DFT results

[DFT (r2SCAN)] Y3GeSe2 (010) surface [Immm, No. 71]: work function φ = 2.86 eV
[r²SCAN+rVV10] C13H20Br2O5 [P1, No. 1]: ΔE_hull = 200 meV/atom, atomisation energy per atom = 4.42 eV/atom, mass density = 1.83 g cm⁻³
[DFT (r2SCAN)] MgTiN2 [R-3m], (0001) surface (remark: may be polar): specific surface energy = 4.20 J/m²
[r²SCAN+SOC] C16H16I2O14Zn2 [C2], electrons (remark: The electrons are so heavy that they may hop rather than move in bands, which the calculation assumes): maximum power factor per unit relaxation time (PF/τ) at 300 K = 1.1 ×10¹⁰ W/(m K² s), maximum power factor per unit relaxation time (PF/τ) at 600 K = 0.71 ×10¹⁰ W/(m K² s), maximum power factor per unit relaxation time (PF/τ) at 900 K = 0.70 ×10¹⁰ W/(m K² s)
[DFT (r2SCAN)] SrGe2Te3 [P-3m1] (remark: doubtful): average electronic part of the relative permittivity = 17.61, mean long-wavelength refractive index = 4.196
[DFT (r2SCAN)] α-Ta2C [P-3m1], dilute Sr solute on Ta's site (remark: with a chemical potential of -0.64 eV for the replaced atom): solution energy referenced to the solute's elemental chemical potential = 5.17 eV
[DFT (r2SCAN)] Cr3Ir7 [C2/m, No. 12]: per-atom electron population of the occupied Cr(3d) states = 5.0, Cr 3d-band center vs. E_F (occupied states) = -2.34 eV, per-atom electron population of the occupied Ir(5d) states = 7.9, Ir 5d-band center vs. E_F (occupied states) = -3.68 eV
[hybrid DFT (HSE06)] CaZn(CO3)2 [R-3], interstitial Ca (remark: further charges may be stable): (0/+1) defect level above the top of the valence band = 4.30 eV, (0/+1) defect level below the bottom of the conduction band = 1.88 eV
[DFT (r2SCAN)] Pt3AuB [C2/m, No. 12]: η_Q(B) = 0.37
[hybrid DFT (HSE06)] Nb2Pd3Se8 [Pbam], Mo on Nb's site (remark: further charges may be stable): (0/+1) defect level above the top of the valence band = 0.61 eV, (0/+1) defect level below the bottom of the conduction band = 0.39 eV
[r²SCAN+rVV10] CuScSnTe3 [Pnma, No. 62]: mean Bader charge on copper atoms = 0.13 e, mean Bader charge on scandium atoms = 1.66 e, mean Bader charge on tin atoms = 0.82 e, mean Bader charge on tellurium atoms = -0.87 e
[r²SCAN+rVV10] tetragonal CdZnTe2(001) [zincblende (100)] on a cubic cadmium selenide (100) substrate, fit 3 (remark: not checked against measurements): VBO (CdZnTe2 − CdSe) = 0.74 eV, CBO (CdZnTe2 − CdSe) = 0.94 eV
[r²SCAN+D3(BJ)] HfSn2S4Se2 [C2/m, No. 12], atomically thin sheet, 3 ML: cleavage energy = 0.32 J/m²
[r²SCAN+rVV10 shifted to the HSE06 gap] ZnGaAlTe4 [I-4]: calculated offset of the absorption onset above the band gap = 0.33 eV, direct absorption onset at α = 10 μm⁻¹ = 2.69 eV, optical absorption coefficient for vertical transitions at a wavelength of 589 nm = 0.92 per μm, ideal solar cell efficiency η (thickness L = 0.5 μm, direct absorption) = 16.6 %
[DFT (r2SCAN)] Ti2MoSn [P4/mmm, No. 123]: Bader volume averaged over Ti sites = 11.3 Å³, Bader volume averaged over Mo sites = 21.6 Å³, Bader volume averaged over Sn sites = 24.7 Å³
[DFT (r2SCAN)] LaHfGe3 [P63/mmc]: NN Ge–Ge separation = 2.53 Å, nearest-neighbour bond length d(Hf–Ge) = 2.72 Å, nearest-neighbour bond length d(La–Ge) = 3.23 Å
[M06-SX] Ni3AuSn2 [P6/mmm, No. 191], ordered, space group P6/mmm, 67% unlike pairs: calculated bandgap = 0.00 eV
[r²SCAN+D3(BJ)-ATM] LaNbO4 (lanthanum orthoniobate) [P2/c, No. 13]: average volume per atom = 13.7 Å³/atom [measured: LaNbO4 (C2/c): volume = 13.95 Å³/atom (diffraction)]
[hybrid DFT (HSE06)] NpBr3 (neptunium(III) bromide) [P6_3/m, No. 176], +1.6% (0001) biaxial strain: calculated bandgap = 3.31 eV
[DFT (r2SCAN)] Ti6Sn2Si [P-62m]: resistivity × MFP, worst axis = 74.0 ×10⁻¹⁶ Ω m²
[DD-r²SCANH] RbBaAs [P4/nmm, No. 129], same cell size and shape as RbBaSb: calculated minimum direct band gap = 1.459 eV
[PET-MAD-S 1.6+D3(BJ) (machine-learned potential)] NaAgS [F-43m] (remark: without LO-TO splitting): top zone-centre optical mode = 246 cm-1
[DFT (r2SCAN)] CaGa2Ge2 [P-3m1, No. 164]: nearest-neighbour bond length d(Ga–Ge) = 2.52 Å, nearest-neighbour bond length d(Ca–Ge) = 3.05 Å
[DFT (r2SCAN)] Ti2CN (0001) surface [R-3m, No. 166], top layer half a layer of N, then Ti: displacement of surface nitrogen atoms away from the middle of the slab = -0.27 Å